1T-stannic sulfide by LDA -> average volume per atom 21.4 A^3/atom
MnVTi (space group Imma, no. 74) by GGA-PBEsol -> net spin moment 0.00 Bohr magnetons per atom
Hg7O6F2 (space group C2, no. 5) by r2SCAN+D4 -> formation energy per atom -0.65 eV/atom
MoBr2Cl (space group C2/c) by r2SCAN+U+rVV10 -> site magnetic moment (max.) 2.23 μ_B, magnetisation μ_0M 0.34 T, E(lowest non-FM order) − E(FM) 2 meV per magnetic atom
ordered Ga0.75Al0.25N (space group Cm, no. 8), (001)-plane biaxial strain: -1% by GGA-PBEsol -> computed lowest direct band-gap energy E_dir 2.324 eV; vs measured: Ga0.75Al0.25N (alloy, P63mc): band gap = 3.95 eV (film, 106 nm, 300 K, spectroscopic ellipsometry)
CoCs4SiO6 (space group Amm2, no. 38) by r2SCAN+U -> average volume per atom 21.7 A^3/atom
CdZnS2 (space group P-4m2), +1.2% biaxial strain in the (001) plane by RPBE -> min. optical phonon freq. at Γ (imag. as negative) 70.55 cm⁻¹
Ra3AcRhO6 (space group R-3c) by r²SCAN -> formation energy per atom -2.51 eV/atom
Zr2HfI6 (space group C2/m, no. 12) by HSE -> computed band gap 0.63 eV
PbBi (space group Fm-3m), (001) surface, 16.0 Å film by GGA-PBEsol -> average distance from each atom to its closest neighbor 3.140 Å, separation of the film's two opposite outermost atomic planes 13.28 Å, minimum nearest-neighbour distance 3.060 Å
AgIn2Te3I (space group Cm) by HSE -> computed smallest direct gap 1.34 eV
BiNaSe2 (space group R-3m, no. 166) by r2SCAN+rVV10 -> average volume per atom 26.4 A^3/atom
AuCu3-type In3Sc (space group Pm-3m, no. 221), using the YIn3 cell parameters by GGA-PBEsol -> electronic DOS in a window of about ±0.2 eV centered on the Fermi energy 0.500 states/eV per atom, mean magnitude of the group velocity on the Fermi surface 6.307 10⁵ m/s, free-carrier plasma energy averaged over all directions 6.101 eV, ρ_0λ averaged over transport directions 10.71 10⁻¹⁶ Ω m²
NaLi2 (space group P6/mmm) by GGA-PBE -> formation energy per atom 0.06 eV/atom
hexagonal rhodium monoboride by r²SCAN -> formation energy per atom -0.43 eV/atom
ordered Ta0.5Nb0.5S2 (space group P-6m2, no. 187) by r2SCAN+rVV10 (remark: the magnetic order is undecided) -> magnitude of the spin polarisation of the Fermi-level density of states 18 %
WNiIr2 (space group Cmcm) by r²SCAN -> calculated density 19.05 g cm⁻³, cohesive energy 6.95 eV/atom, N(E_F) 0.78 per eV per atom
OsMnBiO6 (space group P312, no. 149) by r2SCAN with spin-orbit coupling, self-consistent -> MAE per unit volume K in r2SCAN with self-consistent spin-orbit coupling 11.40 MJ/m³, magnetocrystalline anisotropy energy per magnetic site in r2SCAN with self-consistent spin-orbit coupling 3.965 meV
PdRhSrH3 (space group I4mm, no. 107) by GGA-PBEsol -> calculated density 7.40 g cm⁻³, N(E_F) 0.43 per eV per atom
Cu2La (space group P6/mmm, no. 191), external pressure of 10 GPa by r²SCAN -> basal-plane ρλ 9.457 10⁻¹⁶ Ω m², ρλ along the c-axis 13.59 10⁻¹⁶ Ω m²
zinc telluride (space group F-43m, no. 216) by LAK -> conduction-band effective mass 0.11 m0; vs measured: electron mass = 0.13 m_e
Ca3Li2S4 (space group C2/c, no. 15) by r²SCAN -> formation energy per atom -2.03 eV/atom
fluorite-type platinum dialuminide (space group Fm-3m, no. 225), (110)-plane biaxial strain: +1.6% by GGA-PBEsol -> calculated density 7.975 g cm⁻³, average distance from each atom to its closest neighbor 2.554 Å, shortest Pt–neighbor distance in the first coordination shell 2.554 Å, maximum first-shell Pt–neighbour separation r_max 2.574 Å, (110) out-of-plane strain -2.001 %; vs measured: unstrained PtAl2 (Fm-3m): density = 7.963 g/cm³ (X-ray)
Ac2Br5Cl (space group Amm2) by r2SCAN+rVV10 -> calculated density 5.80 g cm⁻³, energy above the convex hull of competing phases 41 meV/atom, cohesive energy 4.50 eV/atom
Sc2CF2 (space group P-3m1, no. 164) by r²SCAN -> calculated density 3.70 g cm⁻³, energy above the convex hull of competing phases -63 meV/atom, cohesive energy 6.18 eV/atom
zavaritskite (bismuthyl fluoride) by r²SCAN -> calculated density 9.30 g cm⁻³; vs measured: density = 9 g/cm³ (zavaritskite, measured specific gravity)
CaCAs2 (space group R-3m, no. 166) by LDA -> formation energy per atom 0.34 eV/atom
dhcp metallic silver, (0001)-plane biaxial strain: -3% by r²SCAN -> average volume per atom 16.7 A^3/atom; vs measured: unstrained Ag (P63/mmc): volume = 18.04 Å³/atom (diffraction)
PbSr3I4F4 (space group P4mm, no. 99) by DD-RSH-CAM with spin-orbit coupling -> computed smallest vertical gap relative to the band gap E_g, both from DD-RSH-CAM 0.00 eV
Fe3LiO5 (space group P1, no. 1) by r²SCAN -> calculated density 3.70 g cm⁻³, cohesive energy 5.01 eV/atom
Zn2InCr3O8 (space group C2) by a test of r2SCAN's magnetic order (no splitting calculated) -> average altermagnetic splitting ⟨ΔE⟩ from HSE06 0.000 eV
GeBiSbSe4, freestanding sheet, 180°-twisted bilayer with Se directly above non-interfacial Se by rev-vdW-DF2 -> electronic DOS in a window of about ±0.2 eV centered on the Fermi energy 0.124 states/eV per atom